At the DD-RSH-CAM level, H_i in calcium aluminum sulfide (CaAl4S7) (Pmn2_1) shows a (+/-) level relative to the valence band maximum of 3.11 eV and a (+/-) level's depth below the conduction band minimum of 2.39 eV. According to r²SCAN+U, Cu7V6O19 (P-1) has a formation energy of -1.75 eV per atom. According to the RPA on the volume (on r²SCAN's orbitals), CaSO4·2H2O (C2/c) has a volume in the random-phase approximation of 10.19 Å3/atom. Experimentally, it has a volume of 10.32 Å³/atom (320 K, diffraction). At the r²SCAN+rVV10 level, C30H22N2O2S4 (P-1) shows a theoretical E_g^dir of 0.78 eV. At the r²SCAN+U level, Ag2Cu3Cl8 (C2/m) shows a volume of 22.4 Å3/atom. At the r²SCAN+U level, Ba2YCu2InO7 (P4/mmm) shows a ⟨q_Bader⟩(Ba) of 1.56 e, a ⟨q_Bader⟩(Y) of 2.24 e, a ⟨q_Bader⟩(Cu) of 1.08 e, a ⟨q_Bader⟩(In) of 1.71 e and a ⟨q_Bader⟩(O) of -1.32 e. According to MACE-MPA-0 (machine-learned potential), NiAs-type AlAs (P6_3/mmc) (+1% [0001] uniaxial strain) has a volume of 18.6 Å3/atom. In the lab, unstrained AlAs (F-43m) shows a volume of 22.67 Å³/atom (diffraction). At the DFT (r2SCAN) level, the Sc-Pt-Ga compound ScPt3Ga2 (P6_3/mmc) shows a formation energy of -1.00 eV per atom. At the r²SCAN with HSE06 band edges level, interstitial Sn in chalcopyrite BeSnAs2 (I-42d) (in the growth that favours it most) (remark: further charges may be stable) shows a formation energy E_f of the defect with charge +4 for a Fermi level at the top of the valence band of 3.37 eV, a formation energy E_f of the defect with charge +3 for a Fermi level at the top of the valence band of 3.02 eV, a formation energy E_f of the defect with charge +2 for a Fermi level at the top of the valence band of 3.31 eV, a formation energy E_f of the defect with charge +1 for a Fermi level at the top of the valence band of 4.15 eV and a formation energy E_f of the defect with charge 0 for a Fermi level at the top of the valence band of 4.24 eV. At the DFT (r2SCAN) level, the Ta-Mn-Co compound TaMnCo (Imma) shows a mean ε2 over 800–2500 nm (interband only, no Drude term) of 44. According to r²SCAN+U, CoP2O6 (C2/c) has a C11 of 153 GPa, a C12 of 60.6 GPa, a C13 of 47.1 GPa, a C22 of 127 GPa, a C23 of 47.4 GPa and a C33 of 217 GPa. According to r²SCAN+rVV10, Sr4TeS3 (R-3m) has an electron effective mass m* of 0.41 m_0. At the DFT (r2SCAN) level, a (2-1-16)-oriented surface of manganese titanium selenide (MnTi3Se6) (R-3) shows a work function Φ of 4.75 eV. At the r²SCAN+U level, calcium cobalt iridium oxide (Ca2CoIrO6) (P-1) shows a size of the Co NMR quadrupolar coupling C_Q of 92.9 MHz and a maximum cobalt nuclear quadrupole resonance (NQR) frequency of 19.7 MHz. According to hybrid DFT (HSE06), KN3H (P1) has an energy relative to competing phases of 28 meV per atom. According to DFT-PBEsol, the Hf-Zn compound HfZn3 (Pm-3m) has a lowest ω_opt(Γ) (< 0 if imaginary) of 111.2 cm⁻¹.